compound	symmetry	system	method	remark	volume [Å³/atom]	experiment
Hf3Sn	Pm-3m	-	DFT-r2SCAN	-	21.4	-
Ti2IrCo	R-3m	-	DFT-PBEsol	-	13.8	-
Hf5Si	Cmmm	at a pressure of 5 GPa	DFT-r2SCAN	-	19.5	-
FeTiSi	Pnma	-	DFT-PBEsol	-	12.8	FeTiSi (Ima2): volume = 13.23 Å³/atom (diffraction)
Al5NiLa	P4/mmm	-	DFT-r2SCAN	-	18.5	-
NiPrB2	Amm2	-	DFT-PBEsol	not the ground state	13.7	-
CrFeO3	R3c	-	r2SCAN+U	-	9.9	-
VMn2Na2Te6	C2/m	-	r2SCAN+rVV10	-	27.8	-
RuMg6O8	Fm-3m	-	DFT-r2SCAN	-	10.0	-
CsRaTaS4	P21/m	-	r2SCAN+rVV10	-	32.6	-
Al5Ag4	P-1	-	DFT-HSE06	-	16.7	-
Ba4GeAt4	C2/m	-	r2SCAN+rVV10	-	48.3	-
hcp Tb	P63/mmc	-	revTPSS	-	30.9	volume = 31.97 Å³/atom (diffraction)
Cr4Cu3YO12	Im-3	-	r2SCAN+U	-	9.6	-
Co4B3	C2/c	-	DFT-r2SCAN	-	8.2	-
HfBaS3	R-3	-	r2SCAN+rVV10	-	26.4	-